crystal, space group, case, method, remark, result, lab value
N3S4Br, #11, -, r2SCAN+rVV10, -, formation energy 0.40 eV per atom, -
O-phase AlNbTi2, -, -, r2SCAN, -, density 5.34 g/cc; formation energy ΔE_cp relative to the most competing phases -11 meV/atom; atomisation energy per atom 5.15 eV per atom; density of states at the Fermi level 0.70 per eV per atom, -
Nb, Im-3m, at 6 GPa, r2SCAN, -, "density of states within about 0.2 eV of the Fermi energy 1.409 states/eV per atom; average v_F 6.034 10⁵ m/s; Drude ħω_p (rms average over x, y and z) 9.553 eV; ρ × λ (directional average) 3.875 10⁻¹⁶ Ω m²", "Nb (Im-3m) at ambient pressure: plasma energy = 7.91 eV (from infrared Drude fit, optical), product of resistivity and mean free path = 3.72 10⁻¹⁶ Ω m² (the material constant of Mayadas et al.)"
K3Mn2Sn2, P6/mmm, -, r2SCAN, the magnetic order is undecided, net magnetic moment μ 0.01 Bohr magnetons per atom, -
NbBiCa2O6, #146, -, r2SCAN+rVV10, -, mean atomic volume 13.8 A^3/atom, -
ordered Ti0.75Zr0.25O2, #65, -, r2SCAN, -, mean atomic volume 9.7 A^3/atom, -
CoMn3Ge, #198, -, r2SCAN, -, density 7.45 g/cc; atomisation energy per atom 3.80 eV per atom; density of states at the Fermi level 0.50 per eV per atom, -
Ni2SrAs2, #139, -, r2SCAN, doubtful: it relaxed to a cell whose proportions differ from the given one's by over 8%, mean atomic volume 18.3 A^3/atom, -
La2RbI5, #140, -, HSE06, -, calculated minimum direct band gap 0.80 eV, -
TlSbF6, R-3m, -, HSE06, -, mean atomic volume 18.3 A^3/atom, -
Ti2ZrC3, #164, -, PET-MAD-S 1.6 (machine-learned potential), -, formation energy -1.00 eV per atom, -
V3Cr2Se6, #149, -, r2SCAN, -, density 5.78 g/cc; atomisation energy per atom 4.24 eV per atom, -
InB3N4, P-43m, -, PBEsol, without LO-TO splitting, highest phonon wavenumber at q = 0 (without LO–TO splitting) 996 cm⁻¹, -
PdCa, #63, -, "r2SCAN, from the optical spectrum", -, free-carrier plasma frequency ω_p 3.08 eV, -
Ga8Au, #166, -, "r2SCAN, for the best-conducting or the mean polarisation", -, lowest plasmon excitation energy (polarization-averaged or polarized along the best-conducting direction) 14.34 eV, -
Hg3Ag2S4, #50, -, r2SCAN+rVV10, -, net magnetic moment μ 0.00 Bohr magnetons per atom, -
CdScAsSe, #156, -, HSE06+D3, -, calculated minimum direct band gap 1.75 eV; density 5.57 g/cc, -
AlSrAsH2, #62, -, "a learned potential, on a structure that the potential relaxed and DFT didn't", -, "MLIP-relaxed volume (no DFT relaxation) 21.29 A^3/atom; formation energy from a machine-learning potential on its own relaxed structure without DFT relaxation -0.629 eV per atom; MLIP energy above competing phases (MLIP-relaxed structure, no DFT relaxation) 56 meV/atom", -
RbNa2BaH5, Pmmm, -, "the learned potential PET-MAD, at its own relaxed structure and not DFT's", -, volume after relaxation with a machine learning potential 18.09 A^3/atom; ML-potential energy of formation for structures optimised with the same potential -0.335 eV per atom; energy relative to competing phases from a machine-learning potential at its own optimized geometries 68 meV/atom, -
alpha-BaSnP2O8, -, -, r2SCAN, -, density 4.34 g/cc; formation energy ΔE_cp relative to the most competing phases -44 meV/atom; atomisation energy per atom 5.49 eV per atom, "density = 4.369 g/cm³ (single crystal, 298 K, X-ray density, single-crystal X-ray diffraction)"
Mn7Ni4ZnF24, #149, -, r2SCAN+U, -, density 4.36 g/cc; formation energy ΔE_cp relative to the most competing phases 34 meV/atom, -
PdNa2O3, #12, -, r2SCAN+rVV10, -, density 5.10 g/cc; formation energy ΔE_cp relative to the most competing phases -189 meV/atom; atomisation energy per atom 3.83 eV per atom, "PdNa2O3 (hexagonal, α-NaFeO2 type, R-3m): density = 4.92 g/cm³ (X-ray density, X-ray diffraction)"
pyrite-type MgTe2, -, -, strained cells' stresses (r2SCAN+rVV10), -, longitudinal elastic modulus (AMSET input) 79 GPa, -
Al7GaAs4Sb4, #8, "substitutional cadmium impurity at the aluminum site (site 3 of 7), 14.3% Cd", PBEsol, -, calculated E_gap (HOMO-LUMO) 0.000 eV, -